First-principles data

According to r2SCAN+rVV10, AgCuCdSiTe4 (I-4, No. 82) has a cell volume per atom of 29 Å³/atom.
At the OFR2 level, MgCu4Sn (F-43m) shows a cell volume per atom of 14 Å³/atom.
At the r2SCAN meta-GGA level, AgAlS2 (P3m1, No. 156) shows a cell volume per atom of 18 Å³/atom. As measured, AgAlS2 (P3m1) has a volume of 18.14 Å³/atom (diffraction).
At the r2SCAN meta-GGA level, a random alloy of MgAl1.5Rh0.5O4 (Fd-3m) shows a cell volume per atom of 10 Å³/atom.
At the HSE03 level, Hf3Cr2In3 (Immm, No. 71) (remark: not the ground state) shows a cell volume per atom of 20 Å³/atom.
According to SevenNet-0 (machine-learned potential), Y2CuZn4Ga3 (P-4m2, No. 115) (-1% biaxial strain in the (100) plane) has a cell volume per atom of 18 Å³/atom.
According to r2SCAN+U, ZnVO3 (C2/c, No. 15) has a cell volume per atom of 11 Å³/atom.
At the r2SCAN meta-GGA level, PON (P32, No. 145) shows a cell volume per atom of 11 Å³/atom.